Calculated properties

At the PET-MAD-S 1.6 (machine-learned potential) level, LaZn4Pd (F-43m, No. 216) shows a volume of 17 Å³/atom.
At the r2SCAN level, TiMn3Co4 (Im-3m) shows a volume of 12 Å³/atom.
According to r2SCAN, ZrRh (Cmcm, No. 63) has a volume of 18 Å³/atom. Measurements on ZrRh (Pm-3m) find a volume of 17.89 Å³/atom (diffraction).
At the r2SCAN level, In15GaSn4 (P4/mmm) shows a volume of 26 Å³/atom.
According to r2SCAN, MoCo2B4 (Immm, No. 71) has a volume of 8 Å³/atom. In experiments on MoCo2B4 (Immm), the volume is 8.34 Å³/atom (diffraction).
According to r2SCAN, Hf6N5 (C2/m, No. 12) has a volume of 13 Å³/atom.
According to r2SCAN+SOC, LaMo2Ga2C (P4/mmm) has a volume of 17 Å³/atom.
According to LDA, La2Pt3In3 (Amm2, No. 38) has a volume of 22 Å³/atom.
At the r2SCAN+rVV10 level, C10H20N2NiS4 (P2_1/c, No. 14) shows a volume of 10 Å³/atom.
At the r2SCAN level, Li2BiSbSe4 (P2/m) shows a volume of 24 Å³/atom.
At the r2SCAN level, a random alloy of Sc0.75La0.25Pd3 (Pm-3m) shows a volume of 16 Å³/atom.
At the r2SCAN+D3(BJ) level, Fr2KBiH2F4 (I4/mmm) shows a volume of 22 Å³/atom.
According to r2SCAN+rVV10, MnTaSe3 (P2_1/m, No. 11) (under 1 GPa) (remark: doubtful: this method may have relaxed the cell to another structure than the given one) has a volume of 20 Å³/atom.
According to r2SCAN, Nb2C (R-3m) has a volume of 14 Å³/atom.
According to r2SCAN, FeCo3 (Pm-3m, No. 221) has a volume of 11 Å³/atom.
At the r2SCAN level, FeZrSbO6 (P2_1/c, No. 14) shows a volume of 11 Å³/atom.
According to r2SCAN, CoNi3 (Cmmm, No. 65) has a volume of 11 Å³/atom.
According to r2SCAN+rVV10, MgHf3S6 (R-3, No. 148) has a volume of 21 Å³/atom.
At the PBEsol+D3(BJ) level, RbMg4P2As (P4/mmm, No. 123) (uniaxial strain ε = +2.4% along [100]) shows a volume of 24 Å³/atom.
At the PBEsol level, ordered GaP0.8Sb0.2 (Imm2, No. 44) (biaxial ε∥ = +1%, (100) plane) shows a volume of 22 Å³/atom.
According to r2SCAN, BaRhAs2 (Cmcm, No. 63) has a volume of 23 Å³/atom.
According to PET-OMat-S (machine-learned potential), ordered Sn0.1Si0.3Ge0.6 (Cm, No. 8) (under 4 GPa) has a volume of 22 Å³/atom.
At the r2SCAN+rVV10 level, InGa2PaBr8 (P2/m, No. 10) shows a volume of 36 Å³/atom.
According to r2SCAN, ordered W0.5Mo1.5N3 (P2_1/m, No. 11) has a volume of 9 Å³/atom.